DFT results

Q: What does r²SCAN give for tetragonal IrPd$_3$Zn$_4$ (P4/mmm, no. 123)?
A: The lattice constant a is 3.045 Å, the lattice constant c is 11.90 Å, the density is 11.63 g/cm³ and the mean distance to the nearest neighbour is 2.602 Å.

Task: estimate the r²SCAN result for tetragonal VNi$_7$Ge$_2$ (I4/mmm, no. 139).
Answer: lattice constant a 3.563 Å, lattice constant c 19.32 Å, density 8.219 g/cm³, mean distance to the nearest neighbour 2.388 Å, shortest distance from Ni to its first shell of neighbours 2.350 Å and longest distance from Ni to its first shell of neighbours 2.520 Å

Task: estimate the r²SCAN result for cubic SrLaAuGe (F-43m, no. 216).
Answer: lattice constant a 7.583 Å

Task: estimate the r2SCAN+D3(BJ) result for rhombohedral Bi$_3$Se$_4$ (R-3m, no. 166) (-3% (0001) biaxial strain).
Answer: lattice constant a 4.192 Å, lattice constant c 39.55 Å, density 7.805 g/cm³, mean distance to the nearest neighbour 2.885 Å, shortest distance from Bi to its first shell of neighbours 2.828 Å and longest distance from Bi to its first shell of neighbours 3.161 Å
In the lab, unstrained Bi3Se4 (rhombohedral, related to tetradymite, R-3m) shows a = 4.23, c = 40.5 Å (hexagonal axes, electron diffraction).

Q: What does HSE06+D3 give for monoclinic S (P2$_1$/c, no. 14) (-3.6% axial strain in the [001] direction)?
A: The lattice constant a is 10.77 Å, the lattice constant b is 7.481 Å, the lattice constant c is 15.68 Å, the density is 1.941 g/cm³, the mean distance to the nearest neighbour is 2.034 Å and the shortest distance from S to its first shell of neighbours is 2.031 Å.
When unstrained S (rhombic α, Fddd) is measured, the density is 2.07 g/cm³ (293 K).

Q: What does vdW-DF3-opt2 give for tetragonal TlAgTe$_2$ (I-4m2, no. 119)?
A: The lattice constant a is 3.503 Å and the lattice constant c is 18.947 Å.
Experiment gives it a = 3.92, c = 15.22 Å (diffraction).

Q: What does PBE0 give for monoclinic Tl$_2$Te$_3$ (Cc, no. 9)?
A: The lattice constant a is 12.109 Å, the lattice constant b is 6.847 Å, the lattice constant c is 10.589 Å and the cell angle β is 122.01 degrees.

Q: What does r²SCAN give for chalcopyrite ZnGeP$_2$ (I-42d, no. 122) (-1% (110) biaxial strain)?
A: The lattice constant a is 5.435 Å, the lattice constant c is 10.62 Å, the density is 4.234 g/cm³, the mean distance to the nearest neighbour is 2.324 Å, the shortest distance from Zn to its first shell of neighbours is 2.342 Å and the longest distance from Zn to its first shell of neighbours is 2.354 Å.
In the lab, unstrained ZnGeP2 (CuFeS2 type, I-42d) shows a = 5.46, c = 10.75 Å. In the lab, unstrained ZnGeP2 (I-42d) shows a density of 4.162 g/cm³ (single crystal).

Task: estimate the PBEsol result for hcp Ni (P6$_3$/mmc, no. 194).
Answer: lattice constant a 2.446 Å, lattice constant c 4.014 Å, density 9.370 g/cm³, mean distance to the nearest neighbour 2.446 Å, shortest distance from Ni to its first shell of neighbours 2.446 Å and longest distance from Ni to its first shell of neighbours 2.454 Å
Experimentally, it has a = 2.5, c = 4.09 Å (hexagonal, condensed from nickel vapour). Experimentally, Ni (ccp, Fm-3m) has a density of 8.908 g/cm³ (293 K).

Task: estimate the HSE06+D3 result for orthorhombic AgNCO (Cmcm, no. 63) (under 8 GPa).
Answer: lattice constant a 3.154 Å, lattice constant b 11.11 Å, lattice constant c 5.661 Å, density 5.018 g/cm³ and mean distance to the nearest neighbour 1.426 Å

Task: estimate the PBE result for cubic OsTe$_2$ (Pa-3, no. 205).
Answer: lattice constant a 6.469 Å
Experiment gives it a = 6.382 Å (pyrite type).

Task: estimate the r²SCAN result for shandite-type Rh$_3$In$_2$S$_2$.
Answer: lattice constant a 5.634 Å, lattice constant c 13.61 Å, density 8.023 g/cm³, mean distance to the nearest neighbour 2.436 Å and mean distance from In to its 6 nearest neighbours 2.804 Å
When it is measured, a = 5.588 Å (293 K, X-ray diffraction).